{"formula": "RuCu", "sg": "P-6m2, No. 187", "xc": "PET-OMAD-S (machine-learned potential)", "lowest optical phonon at the zone centre (negative if imaginary) [cm⁻¹]": 132.2, "mean linear thermal expansion coefficient at 300 K [10⁻⁶/K]": 8.872, "thermal expansion coefficient across the c axis at 300 K [10⁻⁶/K]": 5.850, "thermal expansion coefficient along the c axis at 300 K [10⁻⁶/K]": 14.92, "mean Grüneisen parameter at 300 K": 1.927, "heat capacity at constant pressure at 300 K [J/(mol K)]": 48.04}
{"formula": "LaNi2P2", "sg": "I4/mmm, No. 139", "xc": "PBEsol", "lowest optical phonon at the zone centre (negative if imaginary) [cm⁻¹]": 97.89, "mean linear thermal expansion coefficient at 300 K [10⁻⁶/K]": 13.97, "mean Grüneisen parameter at 300 K": 2.236, "heat capacity at constant pressure at 300 K [J/(mol K)]": 118.75, "entropy at 298.15 K [J/(mol K)]": 149.70}
{"formula": "TiAl2", "sg": "Cmcm, No. 63", "xc": "PET-OMAD-S (machine-learned potential)", "lowest optical phonon at the zone centre (negative if imaginary) [cm⁻¹]": 172.0, "mean linear thermal expansion coefficient at 300 K [10⁻⁶/K]": 11.68, "mean Grüneisen parameter at 300 K": 1.466, "heat capacity at constant pressure at 300 K [J/(mol K)]": 67.83, "entropy at 298.15 K [J/(mol K)]": 73.08}
{"formula": "AgAl", "sg": "I41/amd, No. 141", "xc": "PET-OMAD-S (machine-learned potential)", "lowest optical phonon at the zone centre (negative if imaginary) [cm⁻¹]": 109.2, "mean linear thermal expansion coefficient at 300 K [10⁻⁶/K]": 24.50, "thermal expansion coefficient across the c axis at 300 K [10⁻⁶/K]": 30.31, "thermal expansion coefficient along the c axis at 300 K [10⁻⁶/K]": 12.88, "mean Grüneisen parameter at 300 K": 2.991, "heat capacity at constant pressure at 300 K [J/(mol K)]": 50.28}
{"formula": "TiAu2Al", "sg": "Fm-3m", "xc": "PET-OMAD-S (machine-learned potential)", "lowest optical phonon at the zone centre (negative if imaginary) [cm⁻¹]": 78.46, "mean linear thermal expansion coefficient at 300 K [10⁻⁶/K]": 14.68, "mean Grüneisen parameter at 300 K": 2.577, "heat capacity at constant pressure at 300 K [J/(mol K)]": 98.40, "entropy at 298.15 K [J/(mol K)]": 171.48}
{"formula": "CuAlTe2", "sg": "I-42d", "xc": "PET-OMAD-S (machine-learned potential)", "lowest optical phonon at the zone centre (negative if imaginary) [cm⁻¹]": 48.12, "mean linear thermal expansion coefficient at 300 K [10⁻⁶/K]": 6.827, "mean Grüneisen parameter at 300 K": 0.799, "heat capacity at constant pressure at 300 K [J/(mol K)]": 94.28, "entropy at 298.15 K [J/(mol K)]": 154.08, "experiment": "linear thermal expansion coefficient = 9.13 10⁻⁶/K (chalcopyrite, powder, 298 K, average over directions, (2a+c)/3, X-ray diffraction)"}
{"formula": "SrH2", "sg": "Fm-3m", "xc": "PBEsol", "lowest optical phonon at the zone centre (negative if imaginary) [cm⁻¹]": 627.3, "mean linear thermal expansion coefficient at 300 K [10⁻⁶/K]": 12.46, "mean Grüneisen parameter at 300 K": 0.997, "heat capacity at constant pressure at 300 K [J/(mol K)]": 42.45, "entropy at 298.15 K [J/(mol K)]": 48.15, "experiment": "SrH2 (Pnma): heat capacity = 9.61 cal/(mol K) (298.15 K), standard entropy = 50 J/(mol K)"}
{"formula": "Heusler HfPd2Al", "sg": "Fm-3m, No. 225", "xc": "PET-OMAD-S (machine-learned potential)", "lowest optical phonon at the zone centre (negative if imaginary) [cm⁻¹]": 84.00, "mean linear thermal expansion coefficient at 300 K [10⁻⁶/K]": 13.34, "mean Grüneisen parameter at 300 K": 2.557, "heat capacity at constant pressure at 300 K [J/(mol K)]": 98.44, "entropy at 298.15 K [J/(mol K)]": 163.40, "experiment": "linear thermal expansion coefficient = 14 10⁻⁶/K (cubic Heusler, 293 to 723 K, high-temperature powder x-ray diffraction)"}
{"formula": "In2NP", "sg": "P-4m2, No. 115", "xc": "PBEsol", "lowest optical phonon at the zone centre (negative if imaginary) [cm⁻¹]": 85.36, "mean linear thermal expansion coefficient at 300 K [10⁻⁶/K]": 4.612, "mean Grüneisen parameter at 300 K": 0.705, "heat capacity at constant pressure at 300 K [J/(mol K)]": 86.48, "entropy at 298.15 K [J/(mol K)]": 114.24}
{"formula": "BaMg2Sb2", "sg": "P-3m1", "xc": "PET-OMAD-S (machine-learned potential)", "lowest optical phonon at the zone centre (negative if imaginary) [cm⁻¹]": 70.36, "mean linear thermal expansion coefficient at 300 K [10⁻⁶/K]": 13.80, "thermal expansion coefficient across the c axis at 300 K [10⁻⁶/K]": 4.494, "thermal expansion coefficient along the c axis at 300 K [10⁻⁶/K]": 32.41, "mean Grüneisen parameter at 300 K": 1.226, "heat capacity at constant pressure at 300 K [J/(mol K)]": 121.35}
{"formula": "HfFeSi", "sg": "Pnma, No. 62", "xc": "PBEsol", "lowest optical phonon at the zone centre (negative if imaginary) [cm⁻¹]": 103.8, "mean linear thermal expansion coefficient at 300 K [10⁻⁶/K]": 6.513, "mean Grüneisen parameter at 300 K": 1.473, "heat capacity at constant pressure at 300 K [J/(mol K)]": 67.56, "entropy at 298.15 K [J/(mol K)]": 80.31}
{"formula": "Na2HgO2", "sg": "I4/mmm", "xc": "PET-OMAD-S (machine-learned potential)", "lowest optical phonon at the zone centre (negative if imaginary) [cm⁻¹]": 112.6, "mean linear thermal expansion coefficient at 300 K [10⁻⁶/K]": 25.06, "thermal expansion coefficient across the c axis at 300 K [10⁻⁶/K]": 27.18, "thermal expansion coefficient along the c axis at 300 K [10⁻⁶/K]": 20.81, "mean Grüneisen parameter at 300 K": 1.338, "heat capacity at constant pressure at 300 K [J/(mol K)]": 112.55}